{"compound": "monoclinic BaAu11Ge", "space_group": "C2/m, no. 12", "method": "DFT-r2SCAN", "average Bader charge of Ba [e]": 1.41, "average Bader charge of Au [e]": -0.18, "average Bader charge of Ge [e]": 0.55}
{"compound": "monoclinic BaCoO3", "space_group": "C2, no. 5", "method": "r2SCAN+U", "magnetic Curie temperature [K]": 30, "magnetic transition temperature (MFA) [K]": 65, "Weiss constant θ [K]": 15, "magnon bandwidth [meV]": 70, "quadratic spin-wave dispersion coefficient [meV Å²]": 124, "micromagnetic exchange constant [pJ/m]": 0.26}
{"compound": "orthorhombic Si2ON2", "space_group": "Cmc21, no. 36", "system": "element: N, hole: whole", "method": "r2SCAN, with a whole hole", "N K-edge E0 (first inflection, FCH) [eV]": 402.2, "full-core-hole first-peak position in N 1s XAS [eV]": 402.9, "N K-edge XANES first-peak cross section (full core hole) [Mb]": 2.200, "position of the nitrogen K-edge absorption maximum in the full core-hole (FCH) approximation [eV]": 402.9}
{"compound": "tetragonal Ca2LaAlN", "space_group": "P4/mmm, no. 123", "system": "neutral La_Ca, 30 atoms/cell", "method": "DFT (LDA)", "mean density of states in a window of roughly ±0.4 eV centred on EF [states/eV per atom]": 0.718}
{"compound": "monoclinic C4H6O6Zn", "space_group": "P21/c, no. 14", "method": "r2SCAN+rVV10", "nearest-neighbour bond length d(H–O) [Å]": 0.99, "nearest-neighbour bond length d(H–C) [Å]": 1.08, "nearest-neighbour bond length d(C–O) [Å]": 1.26, "nearest-neighbour bond length d(Zn–O) [Å]": 1.96}
{"compound": "triclinic PbCu16Zn7Ge7SiS32", "space_group": "P1, no. 1", "method": "r2SCANh", "computed VBM–CBM gap [eV]": 1.03}
{"compound": "trigonal V2N", "space_group": "P-3m1, no. 164", "method": "DFT-r2SCAN", "volume per atom [Å³/atom]": 10.4}
{"compound": "tetragonal CoNi2AgAl4", "space_group": "P4/mmm, no. 123", "system": "neutral V_Ni, 32-atom supercell, referenced to the pure elements", "method": "DFT-HSE06", "remark": "doubtful: it includes the strain energy of another functional's geometry", "formation enthalpy [eV]": 1.59}
{"compound": "spinel Ge3N4", "system": "uniaxially strained by +1.5% along [111]", "method": "MN15", "computed VBM–CBM gap [eV]": 5.04}
{"compound": "L12 TaCo3", "space_group": "Pm-3m", "method": "PET-MAD-S 1.6 (machine-learned potential)", "lowest optical phonon frequency at Γ (imaginary shown as negative) [1/cm]": 176.8}
{"compound": "triclinic CaNi2O4", "space_group": "P-1, no. 2", "method": "r2SCAN+U", "Néel point [K]": 14, "magnetic transition temperature (MFA) [K]": 35, "Weiss constant θ [K]": -4.7, "magnon bandwidth [meV]": 28, "maximum magnon velocity [km s⁻¹]": 4.6}
{"compound": "Sb3TeS6", "space_group": "P21/m", "method": "r2SCAN+rVV10", "remark": "has imaginary modes", "most imaginary phonon frequency [1/cm]": -118, "maximum phonon frequency [1/cm]": 354}
{"compound": "orthorhombic AgBr", "space_group": "Cmcm, no. 63", "experiment": "AgBr (Fm-3m): formation enthalpy = -100 kJ/mol, or -0.518 eV/atom (298 K)", "method": "rev-vdW-DF2", "enthalpy of formation [eV per atom]": -0.28}
{"compound": "amorphous-SiO2/mostly crystalline HfO2 interface with an oxide layer of Ta and Cs in a 75:25 ratio", "method": "DFT-r2SCAN", "remark": "a learned potential made the glass", "threshold voltage shift [V]": -0.837, "thickness increase [Å]": 3.446, "(E − E_crystalline oxide) per cation [eV]": -0.528}
{"compound": "Sr3AlAs3", "space_group": "Cmce", "system": "Sr vacancy, site 8f at 0 0.17 0.15", "method": "r2SCAN+rVV10 with HSE06 band edges", "remark": "further charges may be stable", "0–0 transition energy for electron capture starting from charge state -1 [eV]": 0.98, "structural relaxation energy after a defect of charge -1 captures an electron [eV]": 0.29, "mean phonon energy Eph for capture of an electron by the -1 charge state [meV]": 22, "lower bound on the Huang–Rhys factor S for electron capture in charge state -1": 13.1, "classical ΔEb for nonradiative electron capture at charge -1 [eV]": 0.40, "PL band maximum ħω_max for radiative capture of a CBM electron in charge state -1 [eV]": 0.69}
{"compound": "Cd30SnSe16S16", "space_group": "Cm", "system": "(111) surface", "method": "r2SCAN+rVV10", "surface energy γ [J/m²]": 0.54}
{"compound": "tetragonal InAlP2", "space_group": "P-4m2, no. 115", "system": "P_In, optimal growth conditions for forming the defect", "method": "r2SCAN with HSE06 band edges", "E_form at the VBM (q = +2) [eV]": -0.26, "E_form at the VBM (q = +1) [eV]": 0.71, "E_form at the VBM (q = 0) [eV]": 2.01, "E_form at the VBM (q = -1) [eV]": 3.80, "E_form at the VBM (q = -2) [eV]": 6.01}
{"compound": "trigonal Cs3ScV2O8", "space_group": "P-3m1, no. 164", "method": "DFT-r2SCAN", "volume per atom [Å³/atom]": 18.0}
{"compound": "CsVF4", "space_group": "P2/c", "method": "r2SCAN+U", "volume per atom [Å³/atom]": 16.6}
{"compound": "tetragonal Co2PdZn2", "space_group": "P4/mmm, no. 123", "method": "DFT-r2SCAN", "mass density [g/cc]": 9.35, "E_coh [eV per atom]": 3.52, "N(EF) [per eV per atom]": 0.51}
{"compound": "Ir12In2Si7", "space_group": "P-6", "method": "DFT-r2SCAN", "average QTAIM atomic volume of Ir [Å3]": 18.7, "average QTAIM atomic volume of In [Å3]": 15.6, "average QTAIM atomic volume of Si [Å3]": 7.8}
{"compound": "monoclinic CsCo3O6", "space_group": "C2/m, no. 12", "method": "r2SCAN+U", "B0 [GPa]": 70}
{"compound": "triclinic HgGaAlSeTe3", "space_group": "P1, no. 1", "method": "DFT-HSE06", "volume per atom [Å³/atom]": 31.2}
{"compound": "rhombohedral Rb3LiU3S8", "space_group": "R-3m, no. 166", "method": "r2SCAN+rVV10", "in-plane (ab) electron effective mass [m_0]": 3.0}
{"compound": "BaFe2OS2", "space_group": "Pmmn", "method": "DFT-r2SCAN", "modulus of elasticity in shear [GPa]": 28.7, "E [GPa]": 73.4, "negative ratio of transverse to axial strain": 0.28, "mass density [g/cc]": 4.48, "modulus of hydrostatic compression [GPa]": 54.6, "universal elastic anisotropy (AU)": 0.22}
{"compound": "orthorhombic Rb2LiPbBr5", "space_group": "Cmc21, no. 36", "method": "DFT-HSE06", "computed VBM–CBM gap [eV]": 3.83}
{"compound": "Y5RhAu2", "space_group": "Pbam", "method": "DFT-r2SCAN", "electric field gradient Vzz at Rh [×10²¹ V/m²]": 20.7, "asymmetry parameter of the electric field gradient at Rh": 0.56}
{"compound": "Cmcm YGe(001) on a Fm-3m KCl(100) substrate", "method": "r2SCAN+rVV10", "shortest interatomic distance across the interface [Å]": 2.79, "interface dipole [eV]": 1.80}
{"compound": "NaTl2In3Br6", "space_group": "C2/m", "method": "r2SCAN+rVV10", "density-of-states mass of conduction electrons [m_0]": 0.61, "Nc at room temperature [cm^-3]": 1.2e+19, "energy separation to the next conduction band [eV]": 0.97, "hole effective mass mh* [m_0]": 0.97, "m*_DOS,h [m_0]": 2.2, "NV (300 K) [cm^-3]": 7.9e+19}
{"compound": "La2PdSn6", "space_group": "Amm2", "method": "DFT-r2SCAN", "enthalpy of formation [eV per atom]": -0.64}
{"compound": "orthorhombic PtAu3Zn8", "space_group": "Fmmm, no. 69", "method": "DFT-r2SCAN", "remark": "metallic, and in good metals electrons carry most of the heat", "Pugh's ratio B/G": 5.81, "longitudinal speed of sound [km s⁻¹]": 2.92, "transverse sound velocity [km s⁻¹]": 1.09, "vm [km s⁻¹]": 1.24, "Debye temperature θD [K]": 143, "minimum phonon thermal conductivity [W m⁻¹ K⁻¹]": 0.43}
{"compound": "Cu3Nb2O8", "space_group": "P-1", "experiment": "static permittivity = 15.1 (polycrystal, 95% dense, Hakki-Coleman microwave resonator)", "method": "r2SCAN and HSE06", "static k value": 10.9}